We ran PBEsol, harmonic on PdSiSe in P213 and found that its top-to-bottom frequency ratio of the lowest-lying gap in the PBEsol phonon spectrum (1 when there is no gap) is 1.36, its phonon zero-point energy (ZPE) with the PBEsol functional is 40.3 meV per atom and its PBEsol vibrational entropy S<sub>vib</sub> at 298 K is 82.8 J/(mol K). We ran PET-MAD corrected by r²SCAN, by thermodynamic integration on Zr<sub>5</sub>ZnSb<sub>3</sub> in P6<sub>3</sub>/mcm and found that its enthalpy of fusion from a DFT-corrected potential is 329.4 kJ/mol, its solid-to-liquid volume change predicted by a DFT-corrected ML potential is 11.2 % and its m.p. is 2030 K. We ran PBEsol on face-centered cubic Rh (at 10 GPa) and found that its average linear thermal expansion coefficient at 300 K is 6.343 ×10⁻⁶ K⁻¹, its macroscopic Grüneisen parameter at 300 K is 2.175, its molar heat capacity at constant pressure and 300 K is 24.32 J/(mol K) and its entropy (298.15 K) is 29.14 J/(mol K). Experiment gives Rh (Fm-3m) at ambient pressure a Grüneisen parameter of 2.26. Experiment gives Rh (fcc (A1), Fm-3m) at ambient pressure a linear thermal expansion coefficient of 8.5 10⁻⁶/K (273 to 373 K). Experiment gives Rh (fcc, Fm-3m) at ambient pressure a heat capacity of 24.98 J/(mol K) and a standard entropy of 31.8 J/(mol K) (298 K). When B1 CaS is calculated with PBEsol, the average linear thermal expansion coefficient at 300 K is 13.41 ×10⁻⁶ K⁻¹, the macroscopic Grüneisen parameter at 300 K is 1.458, the molar heat capacity at constant pressure and 300 K is 46.78 J/(mol K) and the entropy (298.15 K) is 55.70 J/(mol K). As measured, CaS (Fm-3m) has a linear thermal expansion coefficient of 17 10⁻⁶/K (rock salt, 298 K), a heat capacity of 47.4 J/(mol K) (300 K) and a standard entropy of 13.5 cal/(mol K) (crystalline solid, 298.15 K, low-temperature calorimetry). We ran r²SCAN, harmonic on Sb<sub>2</sub>S<sub>3</sub> in I-43d and found that its r2SCAN first phonon gap ω<sub>top</sub>/ω<sub>bottom</sub> (no gap = 1) is 1.35, its r2SCAN ZPE is 31.6 meV per atom and its vibrational contribution to the entropy at 298 K using the r²SCAN functional is 199.0 J/(mol K). In experiments on Sb2S3 (phase not stated), the standard entropy is 182 J/(mol K) (298 K, black form). We ran PBEsol on Au<sub>2</sub>Al<sub>3</sub>Ga in Pn-3m and found that its average linear thermal expansion coefficient at 300 K is 11.29 ×10⁻⁶ K⁻¹, its macroscopic Grüneisen parameter at 300 K is 1.751, its molar heat capacity at constant pressure and 300 K is 142.56 J/(mol K) and its entropy (298.15 K) is 196.14 J/(mol K). We ran r²SCAN+rVV10, harmonic on BaRh2Sb2 in I4/mmm (element: Sb) and found that its r2SCAN first phonon gap ω<sub>top</sub>/ω<sub>bottom</sub> (no gap = 1) is 1, its r2SCAN ZPE is 24.3 meV per atom, its vibrational contribution to the entropy at 298 K using the r²SCAN functional is 203.0 J/(mol K), its average vibrational frequency of Sb (r2SCAN) is 135 1/cm, its ⟨F⟩_Sb (r²SCAN) is 159 N/m and its 1D u<sub>rms</sub>(Sb) at 0 K (r2SCAN) is 0.0378 Å. We ran a learned potential, harmonic, at constant volume, on a structure that the potential relaxed and DFT didn't on Li<sub>2</sub>CaY<sub>4</sub>Cu<sub>3</sub> in P4/mmm (element: Ca) and found that its lattice specific heat C<sub>v</sub> at 298 K (harmonic phonons, ML potential) is 238 J/(mol K). We ran PBEsol on CsCl-type TaMo and found that its average linear thermal expansion coefficient at 300 K is 5.600 ×10⁻⁶ K⁻¹, its macroscopic Grüneisen parameter at 300 K is 1.718, its molar heat capacity at constant pressure and 300 K is 48.28 J/(mol K) and its entropy (298.15 K) is 64.34 J/(mol K). When Zr<sub>2</sub>Ti<sub>3</sub>Si<sub>4</sub> in P4<sub>1</sub>2<sub>1</sub>2 is calculated with PET-MAD corrected by r²SCAN, by thermodynamic integration, the m.p. is 2438 K, the enthalpy of fusion from a DFT-corrected potential is 444.6 kJ/mol and the solid-to-liquid volume change predicted by a DFT-corrected ML potential is 7.6 %. When Rb<sub>2</sub>PtP<sub>2</sub> in Cmcm (element: Rb) is calculated with r²SCAN+rVV10, harmonic, the r2SCAN first phonon gap ω<sub>top</sub>/ω<sub>bottom</sub> (no gap = 1) is 1.38, the r2SCAN ZPE is 27.6 meV per atom, the vibrational contribution to the entropy at 298 K using the r²SCAN functional is 209.0 J/(mol K), the average vibrational frequency of Rb (r2SCAN) is 74 1/cm, the ⟨F⟩_Rb (r²SCAN) is 31 N/m and the 1D u<sub>rms</sub>(Rb) at 0 K (r2SCAN) is 0.055 Å. When CsMgScTe<sub>3</sub> in Cmcm (element: Cs) is calculated with a learned potential, harmonic, at constant volume, on a structure that the potential relaxed and DFT didn't, the lattice specific heat C<sub>v</sub> at 298 K (harmonic phonons, ML potential) is 143.4 J/(mol K). We ran PBEsol on chalcopyrite ZnGeAs<sub>2</sub> in I-42d and found that its lowest optical phonon frequency at Γ (imaginary shown as negative) is 66.43 1/cm, its average linear thermal expansion coefficient at 300 K is 6.133 ×10⁻⁶ K⁻¹, its macroscopic Grüneisen parameter at 300 K is 0.728, its molar heat capacity at constant pressure and 300 K is 93.60 J/(mol K) and its entropy (298.15 K) is 135.68 J/(mol K). In experiments on it, the standard entropy is 150.7 J/(mol K). We ran PBEsol on In2PN in R3m and found that its lowest optical phonon frequency at Γ (imaginary shown as negative) is 60.04 1/cm, its average linear thermal expansion coefficient at 300 K is 5.273 ×10⁻⁶ K⁻¹, its α<sub>⊥c</sub>(300 K) is 5.935 ×10⁻⁶ K⁻¹, its CTE ∥ c at 300 K is 3.948 ×10⁻⁶ K⁻¹, its macroscopic Grüneisen parameter at 300 K is 0.760 and its molar heat capacity at constant pressure and 300 K is 87.16 J/(mol K). When Ti5Ga3H in P63/mcm is calculated with a learned potential, quasi-harmonic to first order, at constant pressure, on a structure that the potential relaxed and DFT didn't, the MLIP-predicted specific heat at constant pressure at 300 K is 200.7 J/(mol K). We ran a learned potential, harmonic, at constant volume, on a structure that the potential relaxed and DFT didn't on CsTa(PO4)2 in P21/m and found that its lattice specific heat C<sub>v</sub> at 298 K (harmonic phonons, ML potential) is 200 J/(mol K).